Compound, Symmetry, System, Method, V/N [Å³ per atom], experimental value
MoRe2TaP4, P3m1, -, PET-OMAD-S (machine-learned potential), 14.3, -
ErH2Cl, P-3m1, -, r2SCAN+rVV10, 13.8, -
BaSiS3, C2/m, -, r²SCAN, 25.4, -
MgCa5Sr6, Immm, -, r²SCAN, 47.5, -
IrSi, P21/c, -2.4% biaxial strain in the (001) plane, r²SCAN, 13.5, unstrained IrSi (Pnma): volume = 13.99 Å³/atom (diffraction)
Bi4Au4Sr, I4/m, -, HSE06, 27.5, -
C8H6CrO4, P-1, -, LDA, 10.2, "volume = 11.65 Å³/atom (137 K, diffraction)"
rhombohedral iron(III) fluoride, R-3c, -, r2SCAN+U+rVV10, 12.1, volume = 12.98 Å³/atom (diffraction)
K3ClI2, P-3m1, -, PBEsol, 38.0, -
PdNi3Y4, Pmm2, -, r²SCAN, 20.6, -
maldonite (BiAu2), -, -, r2SCAN+D4, 21.3, volume = 20.87 Å³/atom (diffraction)
RhMo, R-3m, -, r²SCAN, 14.6, -
Pd3Au, Cmmm, pressure: 6 GPa, MACE-MPA-0 (machine-learned potential), 15.5, -
Pt3MnZr2Si4, P-4m2, -, r²SCAN, 15.9, -
Ti4BaS8, R-3m, -, r²SCAN, 24.1, -
Mg2SbSe, R-3m, -, r²SCAN, 22.9, -
TiSiC2, R3m, -, LDA, 11.3, -
AuLuSi, P-6m2, -, r²SCAN, 19.1, volume = 18.79 Å³/atom (diffraction)
Y2LiCsO4, Cmcm, -, r²SCAN, 15.2, -
Cr12O17S, C2, -, r2SCAN+U, 10.1, -
Sn2Ti3O10, P1, -, r²SCAN, 11.1, -
TiBa3S4O, R3m, -, r²SCAN, 29.6, -
Mg2K3F7, I4/mmm, (001) plane strained biaxially by -2%, PET-OMAD-S (machine-learned potential), 13.5, -
Bi2GeO5, Cmc21, -, r²SCAN, 14.7, volume = 14.46 Å³/atom (diffraction)
Ni8LaSi3, C2/c, -, r²SCAN, 12.4, -
BaTaNbO6, Cm, +1.5% uniaxial strain along [001], r2SCAN+SOC, 15.8, -
KSbClF3, Pbca, -, r²SCAN, 19.8, -
AgAlS2, R-3m, +2% biaxial strain in the (0001) plane, PET-OMat-S (machine-learned potential), 20.8, unstrained AgAlS2 (P3m1): volume = 18.14 Å³/atom (diffraction)
K2HgSnSSe3, Cm, -, PET-OMAD-S (machine-learned potential), 30.2, -
Rh2CoZr3, Cmmm, -, r²SCAN, 17.3, -
Cd3HgS2Te2, P3m1, at 6 GPa, LDA+SOC, 25.8, -
CuPdNiSb, F-43m, -, r²SCAN, 14.4, -